| Formula | Space group | Case | Theory | Remark | Result | experiment |
|---|---|---|---|---|---|---|
| CrIrCo | P21/m | - | LDA | - | density of states within about 0.4 eV of the Fermi level 1.022 states/eV per atom | - |
| C2 Li1 Rb1 | P4/nmm | - | r2SCAN | - | net moment 0.0 μB/atom | - |
| Ca1 Hf5 N6 | C2/m | - | r2SCAN | - | mean Bader basin volume (Ca) 10.1 Å³; mean Bader basin volume (Hf) 11.2 Å³; mean Bader basin volume (N) 12.7 Å³ | - |
| Pb1 Sn1 Te2 | R3m | holes in the valence band | r²SCAN with spin–orbit coupling | The undoped crystal's own electrons and holes change the coefficient by 10 μV/K or more up to 10¹⁹ per cm³ at 300 K, up to 10²⁰ at 600 K and up to 10²⁰ at 900 K, and the second set's often at heavier doping and lower temperature too. Those values, of which some even have their sign reversed, hang on the gap, and on giving electrons and holes the same relaxation time. r2SCAN usually makes a gap too narrow. HSE06 gives these bands a gap of 0.16 eV | Seebeck coefficient at 300 K (doping 1e+19 per cm³) 124 μV/K; Seebeck coefficient at 300 K (doping 1e+20 per cm³) 98 μV/K; Seebeck coefficient at 300 K (doping 1e+21 per cm³) 24 μV/K | - |
| Bi6 Ca4 O13 | Amm2 | at 5 GPa | DD-r²SCANH | - | computed smallest direct gap 3.523 eV | Bi6 Ca4 O13 (Amm2) at ambient pressure: band gap = 2.82 eV (powder, diffuse reflectance) |
| Mn1 O4 V2 | Fd-3m | - | vdW-DF2 | - | lattice constant a 8.637 Å | a = 8.52 Å (cubic spinel, 298 K) |
| AgCO2N3 | Pbcm | - | r2SCAN | - | mean electron mass 2.50 m_e | - |
| Ag1 Ca3 In3 Sn2 | P-62m | - | r2SCAN | - | shear modulus 30.8 GPa; Young's modulus 76.4 GPa; Poisson ratio 0.24; density 5.70 g/cm³; hydrostatic bulk modulus 49.1 GPa; universal anisotropy index 0.11 | - |
| Co1 Ga1 La2 | P21/m | - | r2SCAN | - | field gradient Vzz (Co) -5.78 ×10²¹ V/m²; field gradient's asymmetry (Co) 0.33; quadrupole coupling size (Co) 58.7 MHz; highest NQR line (Co) 12.4 MHz; field gradient Vzz (Ga) 4.34 ×10²¹ V/m²; field gradient's asymmetry (Ga) 0.61 | - |
| As8 B2 C8 Hg1 | P-3m1 | - | rev-vdW-DF2 | - | lowest optical phonon at the zone centre (negative if imaginary) -36.77 cm⁻¹ | - |
| Ga1 S8 Ti4 | F-43m | - | r2SCAN | - | density 3.44 g/cm³; energy above competing phases -8 meV/atom; cohesive energy 4.94 eV/atom; states at Fermi level 0.20 per eV per atom | - |
| Ni4 Sc3 Y1 | R-3m | - | r2SCAN | - | width of hyperbolic range 0.00 eV; mean interband ε2 from 800 to 2500 nm 25 | - |
| CsScO2 | I-42d | - | HSE06 | - | computed band gap 5.2 eV | - |
| C28H18N6O10Zn2 | P-1 | - | r²SCAN+rVV10 | - | mean Bader basin volume (Zn) 10.5 Å³; mean Bader basin volume (C) 9.2 Å³; mean Bader basin volume (O) 15.9 Å³; mean Bader basin volume (N) 13.3 Å³; mean Bader basin volume (H) 5.8 Å³ | - |
| FeCo2Ir9 | P4/mmm | - | r2SCAN | - | volume 14 Å³/atom | - |
| In1 Pd15 Sc4 | P4/mmm | - | r2SCAN | - | plasma frequency 3.83 eV; rms Fermi velocity 3.75 ×10⁵ m/s; resistivity times mean free path 14.6 ×10⁻¹⁶ Ω m²; lowest plasma frequency 2.87 eV; highest plasma frequency 4.23 eV; resistivity times mean free path along best axis 12.4 ×10⁻¹⁶ Ω m² | - |
| Ga3 Ge2 O14 Sb1 Sr3 | P321 | mobile electrons | HSE06 with spin–orbit coupling | - | Seebeck coefficient at 300 K (doping 1e+18 per cm³) -372 μV/K; Seebeck coefficient at 300 K (doping 1e+19 per cm³) -184 μV/K; Seebeck coefficient at 300 K (doping 1e+20 per cm³) -54 μV/K | - |
| Ca2 Ir1 Ni1 Zn1 | Imm2 | - | r2SCAN | - | volume 19 Å³/atom | - |
| Ag1 In1 Se4 Si1 | I-4 | - | r²SCAN+rVV10 | - | field gradient Vzz (Si) 1.03 ×10²¹ V/m²; field gradient's asymmetry (Si) 0.00; field gradient Vzz (Se) -23.7 ×10²¹ V/m²; field gradient's asymmetry (Se) 0.80 | - |
| As1 Cu1 O4 | C2/m | C_O center, site 4i at 0.44 0 0.14 | r²SCAN+rVV10 with HSE06 band edges | further charges may be stable | zero phonon line (hole capture at charge +1) 1.15 eV; relaxation energy (hole capture at charge +1) 0.38 eV; mean phonon energy (hole capture at charge +1) 41 meV; lower bound on the Huang Rhys factor (hole capture at charge +1) 9.4; classical barrier to nonradiative capture (hole capture at charge +1) 0.38 eV; emission peak if radiative (hole capture at charge +1) 0.77 eV | - |
| Ba1 Bi1 Tl1 | P3m1 | - | r²SCAN+rVV10 | - | volume 37 Å³/atom | - |
| B2 Pu1 Re1 | Pnma | - | r2SCAN | - | electrons per atom (filled shells, Pu 6d) 2.5; band centre from the Fermi level (filled shells, Pu 6d) -3.47 eV; electrons per atom (filled shells, Pu 5f) 5.2; band centre from the Fermi level (filled shells, Pu 5f) -1.31 eV; electrons per atom (filled shells, Re 5d) 5.7; band centre from the Fermi level (filled shells, Re 5d) -2.92 eV | - |
| Ge3 Se1 Te2 | P3m1 | - | r2SCAN | - | volume 26 Å³/atom | - |
| Cu2 Hg1 S4 Sn1 | I-42m | +1% uniaxial strain along [110] | r2SCAN | without LO-TO splitting | top optical phonon 342 cm-1 | - |